Simulation summary

PBE predicts that Zn2GeS4 (#82) has an enthalpy of formation of -0.59 eV per atom. r²SCAN predicts that Li3RhHg4 (#229) has an enthalpy of formation of -0.29 eV per atom. PBEsol predicts that TaHfC2 (#164) has an enthalpy of formation of -0.40 eV per atom. PET-OMAD-S (machine-learned potential) gives HfMg2B6 (#166) an enthalpy of formation of -0.40 eV per atom. r²SCAN gives Dy2TeS2 (Immm) an enthalpy of formation of -2.17 eV per atom. r2SCAN+rVV10 gives Ta2NbCl7 (C2/m) an enthalpy of formation of -1.52 eV per atom. PET-OMAD-S (machine-learned potential) gives In2PSb (#160) an enthalpy of formation of -0.09 eV per atom. PBE+D3(BJ) gives NbWTe4 (Pmn21) an enthalpy of formation of -0.27 eV per atom. PBE predicts that SiO2 (P-4m2) has an enthalpy of formation of -2.76 eV per atom. Experimentally, SiO2 (P3221) has a formation enthalpy of -910.6 kJ/mol (298.15 K, CODATA key value). PBEsol predicts that TiTaCu2 (#47) has an enthalpy of formation of 0.02 eV per atom. r²SCAN predicts that Co2NiSi6 (Immm) (remark: doubtful: it includes the strain energy of another functional's geometry) has an enthalpy of formation of -0.43 eV per atom. PET-MAD-S 1.6 (machine-learned potential) gives W2RhAl5 (#123) an enthalpy of formation of -0.14 eV per atom. r²SCAN gives L21 Rh2CuSn an enthalpy of formation of -0.37 eV per atom. r²SCAN predicts that Zn3Se6O13 (C2/c) has an enthalpy of formation of -0.93 eV per atom. r²SCAN predicts that NaV2ReO9 (#85) has an enthalpy of formation of -2.18 eV per atom. r²SCAN predicts that Ag2V3PoS6 (#189) has an enthalpy of formation of -0.83 eV per atom.